Simulation summary

HSE gives monoclinic Tl3LaTb2Se6 [C2/m, #12] (remark: 4f levels left out) a computed direct band gap of 2.26 eV, a computed energy gap including spin-orbit interaction of 1.79 eV and a computed SOC-corrected minimum direct gap of 2.09 eV. r2SCAN+rVV10 shifted to the HSE06 gap predicts that orthorhombic Rb3OBr [Pnma, #62] has a long-wavelength index of refraction of 1.72, a clamped-ion dielectric permittivity ε(∞) of 2.95, a 589 nm refractive index of 1.78, a long-wavelength birefringence of 0.032, a birefringence (λ = 589 nm) of 0.046 and a photon energy hν at the 1 per micron onset of direct absorption of 2.67 eV. PET-OMat-S (machine-learned potential) gives β-CuCNS [R3m, #160] ((10-10) in-plane biaxial strain of -1%) a V/N of 17.4 A^3/atom. When unstrained CuCNS (Pbca) is measured, the volume is 16.53 Å³/atom (diffraction). r2SCAN+rVV10 gives monoclinic CuZrI6 [C2, #5] a magnitude of the Cu spin magnetic moment with spin-orbit coupling of 0.32 μ_B. GAM predicts that triclinic ZnPbSn2P3Sb [P1, #1] ((100) in-plane biaxial strain of +1%) (remark: doubtful: the gap is so narrow that the bands may be crossed or inverted) has a computed band-gap energy of 0.09 eV. r²SCAN gives orthorhombic HfFeAl4 [Pmma, #51] a per-atom electron population of the occupied Hf(5d) states of 3.1, an EF-referenced center of mass of the occupied Hf 5d partial DOS of -2.69 eV, a per-atom electron population of the occupied Fe(3d) states of 7.2, an EF-referenced center of mass of the occupied Fe 3d partial DOS of -2.01 eV, a per-atom electron population of the occupied Al(3p) states of 2.2 and an EF-referenced center of mass of the occupied Al 3p partial DOS of -4.18 eV. r2SCAN+rVV10 predicts that PdGa(100) on PbS(100) has a d_min (film–substrate) of 2.53 Å. r²SCAN gives monoclinic Cs2Th(NO3)6 [P21/c, #14] an effective mass of electrons of 26.00 m0. r²SCAN gives orthorhombic CuGaCl4 [Pna21, #33] an energy separation ΔE to the next valence band of 0.00 eV. r²SCAN predicts that monoclinic Ag2In4Ga [C2/m, #12] has a per-atom electron population of the occupied Ag(4d) states of 9.7, an EF-referenced center of mass of the occupied Ag 4d partial DOS of -5.44 eV, a per-atom electron population of the occupied In(5s) states of 1.2, an EF-referenced center of mass of the occupied In 5s partial DOS of -5.21 eV, a per-atom electron population of the occupied In(5p) states of 1.9 and an EF-referenced center of mass of the occupied In 5p partial DOS of -3.32 eV. OFR2 gives tetragonal ScCoNiGe2 [I-4m2, #119] (remark: doubtful: it includes the strain energy of another functional's geometry) an enthalpy of formation of -0.56 eV/atom. r²SCAN predicts that tetragonal SrMgSn3 [I-4m2, #119] has an elastic tensor component C11 of 45.2 GPa, an elastic tensor component C12 of 30.2 GPa, an elastic tensor component C13 of 37.0 GPa, an elastic tensor component C33 of 66.4 GPa, an elastic tensor component C44 of 2.1 GPa and an elastic tensor component C66 of 7.4 GPa. r2SCAN with HSE06 band edges gives Ni2Si on top of GaSb(100) (remark: this method failed a lab check: a barrier's change between two contacts on one III–V crystal; this method failed a lab check: a barrier's change between two nitrides or other such compounds on Si or Ge) an n-type SBH of 0.43 eV and a p-type SBH of 0.10 eV. r2SCAN and r2SCAN+rVV10 predicts that KLaSiS4 [P21] has a highest polar LO phonon frequency of 594 cm-1. r²SCAN predicts that orthorhombic K2EuF6 [Immm, #71] has a europium site moment of 5.51 μ_B. r2SCAN+rVV10 gives monoclinic Cd(H2PO4)2·2H2O [P21/c, #14] a ∂Eg/∂p of 84.2 meV/GPa, a computed dE_g/d ln V of -3.07 eV, a computed derivative of the smallest direct gap with respect to ln V of -3.07 eV and a modulus of hydrostatic compression of 36.4 GPa. HSE predicts that the trigonal WMo2Se2S4 (0001) surface [P3m1, #156] (Se termination above Mo, Se, S and W, from the bulk band edges) has a surface electron affinity (EA) of 4.43 eV. r²SCAN gives La2Pt6AlGe [C2/m] an intraband plasma frequency of 2.92 eV, an rms band velocity at the Fermi level of 4.71 ×10⁵ m/s, a resistivity–mean free path product (ρλ) of 29.0 ×10⁻¹⁶ Ω m², a lowest Drude plasma frequency of 2.47 eV, a largest principal value of ωp of 3.50 eV and a best-axis ρλ of 22.5 ×10⁻¹⁶ Ω m². r²SCAN gives tetragonal Y2TiNi3Ge4 [P-4m2, #115] an intraband plasma frequency of 3.17 eV, an rms band velocity at the Fermi level of 3.88 ×10⁵ m/s, a resistivity–mean free path product (ρλ) of 21.9 ×10⁻¹⁶ Ω m², a lowest Drude plasma frequency of 1.06 eV, a largest principal value of ωp of 3.81 eV and a best-axis ρλ of 15.4 ×10⁻¹⁶ Ω m². rVV10 gives an atomically thin sheet of rhombohedral Ta2Cr2O11 [R-3m, #166] (2 layers thick) a cleaving energy of 0.39 J/m^2. r²SCAN predicts that orthorhombic Li4PbO4 (lithium orthoplumbate) [Cmcm, #63] has an energy above hull (E_hull) of 0.0 meV per atom, a cohesive energy of 4.02 eV/atom, a D_calc of 5.08 g/cm3 and a formation energy with SOC of -1.721 eV/atom. When it is measured, the density is 4.98 g/cm³ (orthorhombic). r2SCAN+U gives monoclinic Sr2GdMoO6 [P21/c, #14] an elastic tensor component C46 of 7.9 GPa. r2SCAN+rVV10 predicts that SnPb2O4 [P1] has a maximum zone-centre phonon frequency ω_max of the modelled cell of 680.9 cm-1 and a mixing enthalpy with respect to P21/c Sn3O4 and P21/c Pb3O4 of -58.33 meV per atom. r²SCAN gives L12 TiPt3 a scattering efficiency of the strongest Raman line of 0 ×10⁻⁹ per cm per sr and a total Raman efficiency S_tot of 0 ×10⁻⁹ per cm per sr. r2SCAN+rVV10 gives the orthorhombic Tl4In2Se5 (112) surface [Pna21, #33] (remark: perhaps lowered by a distortion) a surface energy γ of 0.38 J/m^2. r2SCAN + spin-orbit coupling predicts that holes in the valence band of orthorhombic CuSnIrS4 [Imma, #74] (remark: The undoped crystal's own electrons and holes change the coefficient by 10 μV/K or more up to 10¹⁹ per cm³ at 900 K, and the second set's often at heavier doping and lower temperature too. Those values hang on the gap, and on giving electrons and holes the same relaxation time. r2SCAN usually makes a gap too narrow. HSE06 gives these bands a gap of 1.54 eV) has a thermopower at 900 K for a doping level of 1e+18 cm⁻³ of 231 μV/K, a thermopower at 900 K for a doping level of 1e+19 cm⁻³ of 523 μV/K, a thermopower at 900 K for a doping level of 1e+20 cm⁻³ of 336 μV/K and a thermopower at 900 K for a doping level of 1e+21 cm⁻³ of 151 μV/K. rigid-ion Morse (force field) predicts that ecandrewsite (zinc metatitanate) ((0001)-plane biaxial strain: +2.4%, cell clamped out of plane) has a strain energy per atom of 16.07 meV per atom and a ⟨σ∥⟩ (tension positive) of 9.794 GPa. r2SCAN with HSE06 band edges gives a dysprosium monovacancy (V_Dy) in cubic Dy2O3 (dysprosium oxide) [Ia-3, #206] (position 8a, x/a = 0, y/b = 0, z/c = 0) a number of unpaired spins in the -2 charge state (4f electrons not counted) of 1 and a number of unpaired spins in the -3 charge state (4f electrons not counted) of 0.00. r²SCAN predicts that cubic Ra2LuReO6 [Fm-3m, #225] has an enthalpy of formation of -2.85 eV/atom. optB88-vdW predicts that Na2Au2Se3S [Amm2] has a hole eff. mass (directional harmonic avg.) of 0.833 m0. r2SCAN+rVV10 predicts that RbSH [R3m] has an EFG tensor eigenvalue Vzz for Rb of 1.54 ×10²¹ V/m², a Rb quadrupolar asymmetry parameter ηQ of 0.00, a Rb quadrupolar coupling constant CQ (absolute value) of 4.99 MHz, a highest NQR transition frequency for Rb of 2.49 MHz, an EFG tensor eigenvalue Vzz for H of 2.30 ×10²¹ V/m² and a H quadrupolar asymmetry parameter ηQ of 0.00. GGA-PBEsol predicts that a neutral gold monovacancy (V_Au) (site 2 of 5) in tetragonal MnAu12Ag3 [P4/mmm, #123] (32-atom supercell, elemental reference states) has a ΔEf of 0.82 eV.